Compound  Space group  System  Functional  Remark  Result  experiment
NiPd2  C2/m  -  DFT (r2SCAN)  -  shear elastic modulus 59.9 GPa; elastic modulus 161 GPa; Poisson's ratio 0.35; density 10.9 g/cc; K 174 GPa; universal anisotropy factor A$_U$ 0.78  -
F$_6$GaNi  #148  AFM, alternating (10-11) planes  hybrid DFT (HSE06)  -  magnetic moment per atom 0.00 Bohr magnetons per atom  -
DyNbO4  I41/a  Nb on Dy's site  r2SCAN with HSE06 band edges  further charges may be stable  luminescence band width at 300 K for capture of a hole by the defect with charge +1 0.62 eV  -
Nb$_{10}$Ta  #12  under 10 GPa  DFT (r2SCAN)  -  DOS near E$_F$ (about ±0.4 eV) 1.296 states/eV per atom  -
Li3YIn4  R32  -  r2SCAN+rVV10  -  heat of formation -0.41 eV per atom  -
Mn4Fe5  P-3m1  -  DFT (r2SCAN)  -  density 7.49 g/cc; energy above the lowest-energy combination of other phases 100 meV per atom; cohesive energy of the solid 3.93 eV per atom; total DOS at the Fermi energy 0.84 per eV per atom  -
BaSr5Zn6  Cmmm  -  DFT (r2SCAN)  -  elastic stiffness constant C$_{11}$ 51.9 GPa; elastic stiffness constant C$_{12}$ 12.2 GPa; elastic stiffness constant C$_{13}$ 16.4 GPa; elastic stiffness constant C$_{22}$ 52.3 GPa; elastic stiffness constant C$_{23}$ 16.6 GPa; elastic stiffness constant C$_{33}$ 48.0 GPa  -
C$_{12}$H$_{13}$NO$_4$S  #2  -  hybrid DFT (HSE06)  -  calculated minimum direct energy gap 4.39 eV; bandgap calculated with spin–orbit coupling (SOC) 4.27 eV  -
Au2CuSbS4  I-42m  -  hybrid DFT (HSE06)  doubtful: it includes the strain energy of another functional's geometry  heat of formation -0.02 eV per atom  -
Ca2Rh5GeSi2  P4/mbm  -  DFT (r2SCAN)  -  n(Si 3p) per atom summed over filled states 2.8; E$_F$-referenced center of mass of the occupied Si 3p partial DOS -4.29 eV  -
CoIrOs$_4$Si$_2$  #115  -  DFT-PBEsol  -  average volume per atom 13.1 Å³ per atom  -
chalcopyrite GaLiTe$_2$  -  -  r2SCAN+rVV10 and r2SCAN  signs depend on the cell's orientation  e14 coefficient 0.00 C/m2; e36 coefficient 0.02 C/m2  -
ordered Sc$_{0.25}$Ga$_{0.75}$N  #8  (1 1 -1) facet, terminated by Ga$_2$N$_2$ over ScGaN$_2$, from the bulk band edges  DFT (r2SCAN)  -  CBM depth below vacuum 3.81 eV  -
As$_2$BaFeNi  #119  (1 0 1) facet, terminated by As over Ni and, on the other side, terminated by As over Fe  DFT (r2SCAN)  -  average surface formation energy 0.87 J m⁻²; average isotropic surface stress (positive = tensile) 0.5 N/m  -
wurtzite OZn  -  (10-10) biaxial strain, ε = +2.4%  MACE-MPA-0 (machine-learned potential)  -  average volume per atom 12.7 Å³ per atom  unstrained OZn (P63mc): volume 11.90 Å³/atom (298 K, diffraction)
Ca3Zn2Al9  Immm  -  DFT (r2SCAN)  metallic, and in good metals electrons carry most of the heat  B/G ratio 1.47; longitudinal sound velocity 6.31 km/s; transverse acoustic velocity 3.77 km/s; average speed of sound 4.17 km/s; Debye temperature 459 K; minimum lattice thermal conductivity κ$_{min}$ 1.1 W/m·K  -
P$_{11}$Tl$_3$  #8  -  DFT (r2SCAN)  -  ε$_∞$ (r2SCAN) 11.75  -
ordered Ba$_{0.7}$Ca$_{0.3}$  #38  -  DFT (r2SCAN)  -  cohesive energy of the solid 2.03 eV per atom; density 3.05 g/cc  -
As$_4$CaLaNi$_4$  #123  -  DFT (r2SCAN)  -  heat of formation -0.81 eV per atom  -
MgAl$_2$C$_2$ (0001)/Sb$_2$Te$_3$ (0001) interface  -  -  r2SCAN+rVV10  -  W$_{sep}$ 0.47 J m⁻²; shortest nearest-neighbor distance across the interface 2.90 angstrom  -
F$_6$KLa$_3$S$_2$  #99  (1 1 0) facet  DFT (r2SCAN)  -  surface IP 5.71 eV  -
ZnSeO$_3$·H$_2$O  #14  -  hybrid DFT (HSE06)  -  calculated energy band gap 5.96 eV  -
MnS  #186  -  DFT-PBEsol  not the ground state  DOS near E$_F$ (about ±0.2 eV) 0.477 states/eV per atom; mean carrier speed at the Fermi energy 1.772 10⁵ m/s; spin polarisation near the Fermi level -48.90 %; largest atomic spin magnetic moment 4.280 μB  ordered moment 5 μB (wurtzite, for Mn)
PdPt$_9$V$_2$  #123  -  r2SCAN + SOC  -  MCA constant 3.26 MJ/m³; magneto-crystalline anisotropy energy E$_{MCA}$ 1.8 meV per magnetic atom  -